| crystal | symmetry | system | method | remark | result | measured |
|---|---|---|---|---|---|---|
| MnIr<sub>5</sub> | No. 65 | - | GGA-PBEsol | - | λ<sub>ep</sub> (minority spin) 0.38; minority-spin transport electron-phonon coupling constant 0.39 | - |
| Zr<sub>3</sub>Tc<sub>2</sub>Al | No. 164 | - | r2SCAN meta-GGA | - | shear modulus 67 GPa; modulus of elasticity in tension 175 GPa | - |
| SrVRuAs<sub>2</sub> | No. 119 | - | r2SCAN meta-GGA | With all its spins parallel, the crystal lies 24 meV per spin above this order in r2SCAN, which is far more than in the model. So its spins don't follow the model, and none of these values can be relied on | mean local plus induced spin moment per V atom 1.15 μB | - |
| Mg<sub>2</sub>Ga<sub>3</sub>AlO<sub>8</sub> | No. 160 | -0.75% (0001) biaxial strain | HSE06 hybrid DFT | - | calculated E<sub>g</sub> (direct) 5.060 eV | - |
| InAlPAs | No. 25 | - | revTPSS | doubtful: it includes the strain energy of another functional's geometry | ΔH<sub>f</sub> -0.3 eV/atom | - |
| C10H18MgN12O6 | P-1 | - | r2SCAN with spin–orbit coupling | - | hole-band spin splitting 0.00 meV; k-linear spin-splitting coefficient of the valence band 0.00 eV Å; conduction-electron spin splitting 0.00 meV; CB spin-splitting coefficient α 0.00 eV Å | - |
| La<sub>3</sub>Pd<sub>4</sub>Zn<sub>4</sub> | No. 12 | Ga dopant on a Zn site (Ga<sub>Zn</sub>), 1 in every 12 substituted | GGA-PBEsol | - | substitution energy -0.5 eV | - |
| BaSrAmHfO6 | P-1 | - | r2SCAN meta-GGA | - | mean net atomic charge of Ba from Bader analysis 1.56 e; mean net atomic charge of Sr from Bader analysis 1.63 e; mean net atomic charge of Am from Bader analysis 2.31 e; mean net atomic charge of Hf from Bader analysis 2.68 e; mean net atomic charge of O from Bader analysis -1.36 e | - |
| Ca2TiO4 | Pnma | interstitial Ti | DD-RSH-CAM | further charges may be stable | (+1/0) CTL above the VBM 6.42 eV; donor ionization energy (+1/0) 1.23 eV | - |
| LaY3S6 | P21/m | - | r2SCAN with spin–orbit coupling | - | thermoelectric power of the undoped crystal at 900 K -83 μV/K | - |
| NaPrPb | No. 194 | - | r2SCAN meta-GGA | - | volume 30 Å³ per atom | - |
| Nb4N5 | I4/m | +1.6% biaxial strain in the (001) plane | r2SCAN meta-GGA | - | lowest Γ-point phonon frequency excluding acoustic modes (imaginary reported as negative) 98.23 1/cm | - |
| MgCdZn<sub>2</sub>Te<sub>3</sub>S | No. 8 | - | HISS | doubtful: it includes the strain energy of another functional's geometry | alloy formation enthalpy from the P-42m parent compounds MgCdZn<sub>2</sub>S<sub>4</sub> and MgCdZn<sub>2</sub>Te<sub>4</sub> 38.29 meV per atom | - |
| HfZr2FeCu2Al3 | Amm2 | - | r2SCAN meta-GGA | - | resistivity–mean free path product along the worst axis 33.3 ×10⁻¹⁶ Ω m² | - |
| Sc<sub>3</sub>RuC<sub>4</sub> | No. 12 | - | r2SCAN meta-GGA | - | resistivity–mean free path product along the worst axis 59.1 ×10⁻¹⁶ Ω m² | - |
| MnVAsO6 | P-31c | - | r2SCAN+U | - | ab-plane effective electron mass 0.78 m_e; electron m* (∥ c) 6.8 m_e | - |
| ordered Mg<sub>0.5</sub>Cd<sub>0.5</sub>Te | No. 156 | Te vacancy (V<sub>Te</sub>), Wyckoff position 1a (0, 0, 0.63) | HSE06 hybrid DFT | further charges may be stable | (+2/0) CTL above the VBM 1.19 eV; (+2/0) CTL below the CBM 1.03 eV; (0/-2) CTL above the VBM 2.11 eV; (0/-2) CTL below the CBM 0.11 eV | - |
| Mn<sub>23</sub>C<sub>6</sub> | No. 225 | B dopant on a C site (B<sub>C</sub>), 1 in every 6 substituted | PBEsol+DMFT | - | largest persistent d-electron local moment in the paramagnet 1.681 μB; max. d-shell μ<sub>inst</sub> 2.528 μB | - |
| PrSi | Pnma | - | r2SCAN meta-GGA | - | mean net atomic charge of Pr from Bader analysis 1.25 e; mean net atomic charge of Si from Bader analysis -1.25 e | - |
| Y<sub>3</sub>Ga<sub>4</sub>Al<sub>4</sub> | No. 71 | - | r2SCAN meta-GGA | - | ΔH<sub>f</sub> -0.5 eV/atom | - |
| PdAgF<sub>4</sub> | No. 12 | - | vdW-DF-C09 | - | ΔH<sub>f</sub> -1.3 eV/atom | - |
| Al<sub>2</sub>SnSe | No. 122 | +2% (110) biaxial strain | r2SCAN meta-GGA | - | lattice strain perpendicular to the (110) planes -1.061 % | - |
| TaRu<sub>2</sub>RhAl<sub>2</sub> | No. 99 | - | GGA-PBEsol | - | incompressibility 219 GPa | - |
| BaCu<sub>2</sub>O<sub>2</sub> | No. 141 | - | PET-OMAD-S (machine-learned potential) | - | volume 16 Å³ per atom | volume 16.48 Å³/atom (diffraction) |